First-principles data

| Formula | Symmetry | Case | Functional | Remark | Result |
|---|---|---|---|---|---|
| tetragonal Ca₄In₂N | #141 | (001) facet, terminated by In over Ca | DFT-r2SCAN | - | change in distance of the outermost In atoms from the slab midplane on relaxation -0.32 Å |
| monoclinic Nb₄W₃Mo₄ | #12 | (110) facet, 13.3 Å thick | HISS | - | computed band gap Eg 0.00 eV |
| cubic ordered Mg₀.₇₅Hg₀.₂₅Te | #215 | Tl replacing Mg (Tl_Mg) | r2SCAN+rVV10, against HSE06's band edges | - | donor level below the CBM 0.68 eV; ionisation energy of the defect's deepest level with respect to the closer band edge 0.68 eV; defect emission peak energy 0.95 eV; classical energy barrier to non-radiative capture at the defect 0.65 eV |
| rhombohedral AgTePSe | #160 | - | PET-MAD-S 1.6 (machine-learned potential) | - | mean atomic volume 27.7 Å³/atom |
| monoclinic CaCdI₄ | #12 | Se replacing I (Se_I) (next to 1 Ca and 2 Cd), 1 out of 24 | rVV10 | - | total spin magnetic moment of the cell 1 μB; largest on-site spin moment 0.466 μB |
| orthorhombic La₅RhAg₂ | #62 | - | DFT-r2SCAN | - | shortest La–Rh distance 2.79 Å; shortest La–Ag distance 3.17 Å |
| monoclinic HfTi₂Ni₃PdAs₄ | #6 | - | HSE06 with spin–orbit coupling | - | intrinsic electron or hole concentration at room temperature 1.3e+20 per cm³; intrinsic electron or hole concentration at 600 K 2e+20 per cm³; intrinsic electron or hole concentration at 900 K 3.4e+20 per cm³ |
| orthorhombic ScInO₃ | #62 | holes in the valence band | r2SCAN with spin–orbit coupling | - | Seebeck coefficient S at room temperature and doping concentration 1e+18 cm⁻³ 588 μV/K; Seebeck coefficient S at room temperature and doping concentration 1e+19 cm⁻³ 391 μV/K; Seebeck coefficient S at room temperature and doping concentration 1e+20 cm⁻³ 203 μV/K; Seebeck coefficient S at room temperature and doping concentration 1e+21 cm⁻³ 71 μV/K |
| hexagonal Hf₃Ir₂Au₃ | #189 | - | DFT-r2SCAN | metallic, and in good metals electrons carry most of the heat | bulk modulus divided by modulus of rigidity 2.49; longitudinal speed of sound 3.97 km/s; shear sound velocity 2.03 km/s; Debye-averaged speed of sound 2.27 km/s; Debye temperature 257 K; minimal lattice thermal conductivity (k_min) 0.64 W/m-K |
| monoclinic C₅H₆CoO₄ | #13 | - | r2SCAN+rVV10 | - | mean atomic volume 9.1 Å³/atom |
| orthorhombic Mg₂ZnO₃ | #36 | - | a hybrid's calculation of manganese's light (HSE06 ΔSCF on r2SCAN+U's structure, scaled to measurement) | - | photon energy of Mn(II) emission 2.32 eV |
| MgI₂ (01-11) [P-3m1] on CsPbBr₃ (010) [Pnma] | - | - | r2SCAN+rVV10 | - | interfacial work of separation 0.377 J/m^2; shortest interatomic distance across the interface 2.70 Å; interfacial dipole energy 0.466 eV |
| tetragonal lead monoxide | - | missing O atom (v_O) | r2SCAN+rVV10 with HSE06 band edges | further charges may be stable | zero-phonon line energy E_ZPL for capture of a hole by the defect with charge 0 1.31 eV; Franck-Condon shift dFC for capture of a hole by a center of charge 0 0.52 eV; average vibrational quantum for hole capture by a center of charge 0 31 meV; HR factor S, lower limit (h⁺ capture, charge state 0) 16.4; classical barrier for nonradiative hole capture in charge state 0 0.31 eV; emission peak energy for radiative hole capture in charge state 0 0.80 eV |
| Ti2Te3 | P-1 | - | r2SCAN+rVV10 | - | Ti 3d orbital occupancy per atom 2.9; normalized first moment of the occupied Ti 3d projected density of states about EF -2.04 eV; Te 5s orbital occupancy per atom 1.8; normalized first moment of the occupied Te 5s projected density of states about EF -11.56 eV; Te 5p orbital occupancy per atom 4.5; normalized first moment of the occupied Te 5p projected density of states about EF -3.22 eV |
| rhombohedral Ac₃Os | #167 | - | DFT-r2SCAN | - | crystallographic density Dx 8.92 g/cm³; energy relative to competing phases 13 meV atom⁻¹; atomisation energy per atom 4.74 eV/atom; D(EF) 0.53 per eV per atom |
| SiO₂ (100) [I-42d] on Ba₄As₂O (001) [I4/mmm] | - | - | r2SCAN+rVV10 | - | shortest interatomic distance across the interface 2.32 Å |
| tetragonal Sr₂ZnBiN | #123 | - | DFT-r2SCAN | - | real part of the relative permittivity at 633 nm 8.8; imaginary part of the relative permittivity at 633 nm 7.7 |
| monoclinic hafnia | #14 | W replacing Hf next to an O interstitial (W_Hf–Oᵢ) | DFT-r2SCAN | W_Hf–O_i(-2) is lower with its parts further apart; the host may rearrange around W_Hf–O_i(-3) | charge-state transition level (2-/3-) referenced to the VBM 3.94 eV |
| crystalline Ti₃Zn–a-Al₂O₃ interface | - | - | r2SCAN with HSE06 band edges | a learned potential made the glass; doubtful | p-SBH 4.677 eV |
| Pm6ReO12 | R-3 | - | DFT-r2SCAN | 4f levels left out | energy above the ground-state hull 8 meV atom⁻¹; crystallographic density Dx 7.36 g/cm³; total magnetic moment μ_tot excluding 4f electrons 1 μB per formula unit; heat of formation with spin-orbit effects included -3.313 eV/atom |
| cotunnite-type CaH2 | Pnma | holes | r2SCAN with spin–orbit coupling | - | Seebeck coefficient S at T = 600 K and doping concentration 1e+18 cm⁻³ 737 μV/K; Seebeck coefficient S at T = 600 K and doping concentration 1e+19 cm⁻³ 539 μV/K; Seebeck coefficient S at T = 600 K and doping concentration 1e+20 cm⁻³ 342 μV/K; Seebeck coefficient S at T = 600 K and doping concentration 1e+21 cm⁻³ 155 μV/K |
| rhombohedral Hf₂ZrTaCo₈ | #160 | - | DFT-r2SCAN | - | EFG Vzz (Zr) 1.63 ×10²¹ V/m²; EFG asymmetry parameter η at the Zr site 0.00; unsigned quadrupole coupling constant (QCC) of Zr 6.92 MHz; maximum zirconium nuclear quadrupole resonance (NQR) frequency 2.08 MHz; EFG Vzz (Ta) -0.78 ×10²¹ V/m²; EFG asymmetry parameter η at the Ta site 0.00 |
| Ra2AuP | Fm-3m | temperature: 600, bands: hse06, carriers: electrons, doping: 19 | strained cells' stresses (r2SCAN+rVV10) | - | longitudinal modulus M passed to AMSET 72 GPa |
| trigonal FeCoAl | #156 | (10-10) facet | DFT-r2SCAN | - | specific surface energy 2.40 J/m^2 |